DFT (r2SCAN) run on KHF2 (R-3m) finished: volume = 17.0 Å³/atom [lab value: KHF2 (I4/mcm): volume 13.68 Å³/atom (diffraction)]
r2SCAN+rVV10 run on NaSn2SbBr8 (P2/m) finished: theoretical band gap = 1.69 eV
DFT (r2SCAN) run on Sc5IrPt2In2 (P4/mbm) finished: plasma frequency = 2.80 eV, rms Fermi velocity = 3.09 ×10⁵ m/s, resistivity times mean free path = 21.6 ×10⁻¹⁶ Ω m², lowest plasma frequency = 2.78 eV, highest plasma frequency = 2.84 eV, resistivity times mean free path along best axis = 20.4 ×10⁻¹⁶ Ω m²
DFT (r2SCAN) run on Ca(LuxAl1−x)2O4 (x = 0.375) (Pnma), random mixed crystal finished: volume = 10.8 Å³/atom
HSE06 with spin–orbit coupling run on Hg2SnSe4 (I-4) finished: undoped carriers of each sign (600 K) = 1.5e+15 per cm³, undoped carriers of each sign (900 K) = 6.7e+16 per cm³
DFT (LDA) run on Ta2CoPt2CuAl2 (P-4m2) finished: density of states within about 0.2 eV of the Fermi level = 0.663 states/eV per atom, spin polarisation near the Fermi level = -38.19 %, largest spin moment on one atom = 0.846 μB
r2SCAN+D3(BJ)-ATM run on Ga2Al3N5(0 1 0) surface (C2/m), 8.2 Å film finished: surface ionization energy = 4.94 eV
DFT (r2SCAN) run on Co2CuSn4 (C2/m) finished: theoretical band gap = 0.00 eV